Computed values

With r²SCAN+rVV10, we obtain for K2Cr2AsSe6 [C2/m] an average Bader charge of K of 0.80 e, an average Bader charge of Cr of 1.28 e, an average Bader charge of As of 0.72 e and an average Bader charge of Se of -0.81 e.
Calculations on Cs3OCl [Pm-3m] with DFT (r2SCAN) yield a density of 3.97 g/cm^3, an energy relative to competing phases of 91 meV per atom and a cohesive energy of 2.74 eV atom⁻¹.
With DFT (r2SCAN), we obtain for Sn8GePb7 [P-4] (biaxially strained by -0.8% in the (110) plane) (remark: doubtful) an E_strained − E_unstrained of 1.003 meV per atom.
With r²SCAN+rVV10, we obtain for TmTl(110) (Pm-3m) on top of HfS3(001) (P21/m) a shortest interatomic distance across the interface of 2.79 Å and an interfacial dipole of -0.709 eV.
Calculations on amorphous Ta50Hf28Al22 oxide with r²SCAN+rVV10 (remark: a learned potential made the glass; this method failed its lab check; its conductivities tend to be low) yield a thermal conductivity at 100 K from Allen-Feldman theory of 0.364 W/m·K, a thermal conductivity at 150 K from Allen-Feldman theory of 0.504 W/m·K, a thermal conductivity at 200 K from Allen-Feldman theory of 0.612 W/m·K, a thermal conductivity at 250 K from Allen-Feldman theory of 0.693 W/m·K, a thermal conductivity at 400 K from Allen-Feldman theory of 0.835 W/m·K and a thermal conductivity at 500 K from Allen-Feldman theory of 0.882 W/m·K.
Calculations on VSi2O6 [C2/c] with hybrid DFT (HSE06) yield a maximum absolute site-projected moment within V spheres of 0.77 μ_B.
With DFT (r2SCAN), we obtain for a (100)-oriented K2InCl5·H2O surface [Pnma] (top layer Cl, then O) an E − E_VBM of occupied surface states of 0.13 eV and a scalar surface stress ½ Tr f (positive if tensile) of 0.4 N/m.
Measurements on unstrained AgAlSe2 (I-42d) find a band gap of 2.7 eV (powder, diffuse reflectance). Calculations on chalcopyrite AgAlSe2 [I-42d] (uniaxial [001] strain of -1%) with hybrid DFT (HSE06) yield a calculated minimum direct band gap of 2.333 eV, a median energy of optical excitations of 6.603 eV, an E_strained − E_unstrained of 0.242 meV per atom and a longitudinal stress in uniaxial tension (+) or compression (−) of -0.292 GPa.